DFT results

Task: estimate the r²SCAN result for LaScP (No. 129).
Answer: average imaginary part of the interband relative permittivity (800–2500 nm) 22

Task: estimate the r²SCAN result for BaIrSn3 (No. 107).
Answer: Ba 5p electron count per atom (filled states) 6.0, centroid of the occupied Ba 5p PDOS (EF = 0) -13.53 eV, Ir 5d electron count per atom (filled states) 8.3, centroid of the occupied Ir 5d PDOS (EF = 0) -2.47 eV, Sn 5s electron count per atom (filled states) 1.5 and centroid of the occupied Sn 5s PDOS (EF = 0) -7.20 eV

Task: estimate the r²SCAN result for BaRuAuP (No. 129).
Answer: mean Bader atomic volume of barium 26.4 Å3, mean Bader atomic volume of ruthenium 16.8 Å3, mean Bader atomic volume of gold 27.5 Å3 and mean Bader atomic volume of phosphorus 21.0 Å3

Q: What does r2SCAN+D4 give for cubic chromium nitride?
A: The average volume per atom is 8.8 Å^3/atom.
In experiments on it, the volume is 8.92 Å³/atom (diffraction).

Task: estimate the r2SCAN+U result for NiZrF6 (R-3).
Answer: magnitude of CQ(Zr) 2.74 MHz, position of the highest-frequency peak in the zirconium NQR spectrum 0.823 MHz, fluorine electric field gradient (Vzz) 7.45 ×10²¹ V/m² and EFG asymmetry parameter η at the F site 0.13

Task: estimate the HSE result for TlAg3F7 (No. 8).
Answer: theoretical Eg^dir 0.45 eV

Q: What does r2SCAN+SOC give for CdSi (No. 63)?
A: The theoretical energy gap is 0.00 eV.

Task: estimate the r2SCAN+rVV10 with HSE06 band edges result for a Si vacancy (V_{Si}) in SiSe2 (silicon diselenide) (No. 122) (at the defect's most favorable μ limit) (remark: further charges may be stable).
Answer: E_f(q = 0, EF = E_VBM) 1.86 eV, E_f(q = -1, EF = E_VBM) 3.69 eV, E_f(q = -2, EF = E_VBM) 5.66 eV, E_f(q = -3, EF = E_VBM) 8.30 eV and E_f(q = -4, EF = E_VBM) 11.41 eV

Q: What does r2SCAN with spin–orbit coupling give for conduction electrons in Mg3MoO6 (No. 146)?
A: The thermoelectric power at 300 K and a carrier density of 1e+18 cm⁻³ is -730 μV K⁻¹, the thermoelectric power at 300 K and a carrier density of 1e+19 cm⁻³ is -531 μV K⁻¹, the thermoelectric power at 300 K and a carrier density of 1e+20 cm⁻³ is -335 μV K⁻¹ and the thermoelectric power at 300 K and a carrier density of 1e+21 cm⁻³ is -154 μV K⁻¹.

Q: What does optPBE-vdW give for PbCd3Se3Te (Pmm2) (-1.5% biaxial strain in the (010) plane)?
A: The theoretical energy gap is 1.34 eV.

Task: estimate the r²SCAN result for Mn2FePt5 (No. 65).
Answer: average net Bader charge per Mn atom 1.07 e, average net Bader charge per Fe atom 0.86 e and average net Bader charge per Pt atom -0.60 e

Task: estimate the r²SCAN result for Zr2TiAg (No. 123).
Answer: partial DOS of Zr 4d states at EF per eV and Zr atom 1.00, partial DOS of Ti 3d states at EF per eV and Ti atom 0.58 and partial DOS of Ag 4d states at EF per eV and Ag atom 0.032

Task: estimate the BEEF-vdW result for BaIn4Ga3 (No. 123).
Answer: near-Fermi-level density of states (DOS, window half-width ≈ 0.4 eV) 0.349 states/eV per atom

Task: estimate the GGA-PBEsol result for InGa4As5 (I-4m2) (on the lattice of InGa4P5).
Answer: lowest Γ-point phonon frequency excluding acoustic modes (imaginary reported as negative) 30.33 cm-1

Q: What does HSE06+D3(BJ) give for Cu2Bi2O2SSe (No. 99) (under uniaxial strain of +1.2% in the [001] direction) (remark: without LO-TO splitting)?
A: The highest optical phonon frequency at Γ is 460 cm-1.

Q: What does r2SCAN+rVV10 give for CsYCdTe3 (Cmcm)?
A: The max. phonon frequency is 188 cm-1, the frequency of the highest longitudinal optical (LO) mode at the Γ point is 188 cm-1, the phonon band center is 94 cm-1, the Debye temperature ΘD based on the mean phonon frequency ⟨ω⟩ is 180 K, the largest phonon band gap is 0 cm-1 and the zero-point energy (ZPE) is 17.4 meV per atom.

Task: estimate the DFT-LDA result for CdZrIrNi (No. 216) (remark: without LO-TO splitting).
Answer: highest optical phonon frequency at Γ 201 cm-1

Task: estimate the r2SCAN+rVV10 result for CsNdHgSe3 (Cmcm) (at 300 K).
Answer: median group velocity vg of the heat carriers in the direction of maximum thermal conductivity 1.2 km/s and median lifetime of phonons carrying heat along the best-conducting direction 7.8 ps

Task: estimate the r²SCAN result for Pt2PdAl (P4/mbm).
Answer: a 5.364 Å, c lattice constant 4.113 Å, mass density 14.69 g/cm³ and average distance from each atom to its closest neighbor 2.553 Å

Task: estimate the r²SCAN result for Sr3Co2Ni4P6 (No. 71).
Answer: cobalt electric field gradient (Vzz) -2.88 ×10²¹ V/m², EFG asymmetry parameter η at the Co site 0.37, magnitude of CQ(Co) 29.2 MHz, position of the highest-frequency peak in the cobalt NQR spectrum 6.17 MHz, nickel electric field gradient (Vzz) 1.16 ×10²¹ V/m² and EFG asymmetry parameter η at the Ni site 0.48

Task: estimate the r2SCAN+rVV10 result for C9H8AgN5O3S2 (P21).
Answer: C11 19.4 GPa, C12 9.6 GPa, C13 12.5 GPa, C22 31.4 GPa, C23 17.2 GPa and C33 26.8 GPa

Task: estimate the r²SCAN result for Ba3P3O10Br (No. 19).
Answer: electron effective mass along a 0.48 m_0, electron mass parallel to the c-axis 0.49 m_0 and electron effective mass along [010] 0.53 m_0

Task: estimate the Boltzmann equation in r2SCAN+rVV10 result for Tb2OBr3 (No. 12).
Answer: fraction of the phonon thermal conductivity carried by interband tunneling at 300 K (r2SCAN BTE) 4.64 %, κph anisotropy ratio (max/min, 300 K, r2SCAN-BTE) 5.43, lowest directional κL at 300 K (r2SCAN, phonon BTE) 0.85 W/m-K, average frequency-normalised phonon linewidth at 300 K (Boltzmann transport, r2SCAN) 1.49 % and mean phonon thermal conductivity κph at 300 K calculated using r2SCAN with van der Waals corrections 2.7 W/m-K

Task: estimate the r2SCAN+rVV10 result for TeS2 (tellurium disulfide) (No. 5).
Answer: electron density-of-states effective mass 1.4 m_0, effective conduction band density of states (300 K) 4.2e+19 cm^-3, energy of the next conduction band above the lowest one 0.26 eV, hole effective mass mh* 0.48 m_0, density of states effective mass of holes 2.0 m_0 and effective valence band density of states (300 K) 6.9e+19 cm^-3

Q: What does r²SCAN give for K2CuF8 (No. 12)?
A: The hole effective mass along [010] is 16 m_0.

Q: What does r²SCAN give for TaNb14Ga (No. 123)?
A: The Im ε_inter at ħω = 3 eV is 18 and the Im ε_inter at ħω = 5 eV is 18.

Q: What does r2SCAN+rVV10 with HSE06 band edges give for the Ag(110)/CaZrO3(010) interface, fit 4 (remark: this method failed a lab check: a barrier's change between two metals on one substrate)?
A: The electron injection barrier is 2.02 eV and the hole injection barrier is 3.62 eV.

Task: estimate the r2SCAN+rVV10 result for Ba4As2BrCl (No. 10).
Answer: energy above the hull (EAH) 3 meV per atom, cohesion energy 4.19 eV atom⁻¹ and mass density 4.57 g/cm³

Q: What does AMSET without the carriers' screening of phonons (r2SCAN's bands fitted to HSE06's, with spin-orbit coupling) give for 1T-tin diselenide (No. 164)?
A: The AMSET thermopower at 600 K for 10¹⁹ cm⁻³ hole doping is 468 μV K⁻¹, the polar optical phonon scattering rate of holes in the pure crystal at 600 K is 162.7 per ps, the ratio of POP to total scattering rate for holes in the pristine crystal at T = 600 K is 84 % and the p-type conductivity at p = 10¹⁹ cm⁻³ and 600 K (AMSET) is 18 S/cm.

Task: estimate the r2SCAN+D3(BJ)-ATM result for double perovskite Ba2CdReO6.
Answer: near-Fermi-level density of states (DOS, window half-width ≈ 0.4 eV) 0.355 states/eV per atom, spin polarisation of the electronic states near the Fermi level 92.23 % and maximum spin magnetic moment on a single atom 0.553 μB

Q: What does r²SCAN give for Ni3N (Pm-3m) (remark: the magnetic order is undecided)?
A: The total magnetic moment per atom is 0.00 μB per atom.

Q: What does r²SCAN give for D022 Pd3In?
A: The (1/ρ)(dρ/dT) at 300 K is 0.35 % per K, the volume resistivity at 77 K is 0.80 μΩ-cm, the electrical resistivity ρ at 300 K of a 8 nm wire oriented along the most favourable of the three axes is 17 μΩ-cm, the current-weighted electron mean free path at 300 K is 26 nm, the τ_Drude (300 K) is 32 fs and the carrier thermal conductivity at 300 K according to the Wiedemann–Franz law is 170 W/m-K.